First-principles data

Formula, Space group, System, Method, Atomic volume [Å3/atom], experimental value
K1 O8 Ta1 V2, "Pnma, no. 62", -, r2SCAN meta-GGA, 15.2, -
ordered Ge0.5Si0.5, "Iba2, no. 45", -, PET-OMAD-S (machine-learned potential), 19.3, -
Be1 Cd4 Mg1 Se5 Te1, "Cm, no. 8", -, r²SCAN+D3(BJ), 26.9, -
Al1 As1 Ga2 Sb2, "P3m1, no. 156", +2.25% uniaxial strain along [0001], DFT-LDA, 26.6, -
α-Fe2O3, R-3c, -, PBE+U, 10.4, volume 10.06 Å³/atom (diffraction)
ordered CdSe0.5Te0.5, "Pmmn, no. 59", -, r2SCAN meta-GGA, 25.9, -
Ge1 Ru2 Si1 Zr1, "P4/mmm, no. 123", 1 + 1 superlattice, HSE06 hybrid DFT, 15.9, -
Ge1 Pb1 Si1, "P-1, no. 2", -, HSE06 hybrid DFT, 26.9, -
Li2 Rb1 Te1, "R3m, no. 160", -, r²SCAN+rVV10, 32.2, -
Cu1 Ga1 Pt2, "Fm-3m, no. 225", -, r²SCAN+D3(BJ)-ATM, 13.8, -
Cu1 Ta5, "Cmmm, no. 65", -, r2SCAN meta-GGA, 17.0, -
Ac1 Mn1 Rb1 Se3, "P21/m, no. 11", -, r²SCAN+rVV10, 34.2, -
Ge3 La2 Pd6, "P-62m, no. 189", -, r2SCAN meta-GGA, 19.4, -
Al1 Co4, "I4/m, no. 87", -, r2SCAN meta-GGA, 11.3, -
Cs3KPb4O6, R3, -, HSE06 hybrid DFT, 26.5, -
Ir1 Ni3, "Imm2, no. 44", -, r2SCAN meta-GGA, 11.7, -
GaV4S8, F-43m, -, r2SCAN meta-GGA, 17.6, volume 17.34 Å³/atom (diffraction)
O2 Pb3 Y6, "I4/mmm, no. 139", -, DFT (PBEsol), 24.0, -
Na2IrSiO6, P21/c, -, HSE06 hybrid DFT, 9.6, -
alpha-Zn3P2, -, -, RPBE, 19.5, volume 18.59 Å³/atom (diffraction)
Na3Li3TePo2, Imm2, +1.5% uniaxial strain along [001], PBEsol+D3(BJ), 27.5, -
Br2 Co1, "Pnnm, no. 58", -, r²SCAN+rVV10, 23.2, -
AgTlMnTe2, F222, -, DFT (PBEsol), 26.7, -
In3Ga2Al2P7, R3m, -, PET-OMAD-S+D3(BJ) (machine-learned potential), 21.8, -
Pd9Ag2Au, P-3m1, -, PET-OMat-S (machine-learned potential), 15.9, -
Cs3 La2 S6 Sc1, "Cm, no. 8", -, HSE06 hybrid DFT, 30.5, -
Ga2 Pd1 Pt1 Ti2, "P-6m2, no. 187", -, OFR2, 14.9, -
VRh6Zn5, Cmmm, -, r2SCAN meta-GGA, 13.3, -
Au1 Rh2 Ti3, "P4/mmm, no. 123", -, r2SCAN meta-GGA, 15.5, -
At1 Ba2 O6 Rb1, "R-3, no. 148", -, DFT (PBEsol), 18.2, -
Ca4PtBi, C2/c, -, r2SCAN meta-GGA, 31.8, -
Ca3PtAu2, Cmmm, -, r2SCAN meta-GGA, 22.6, -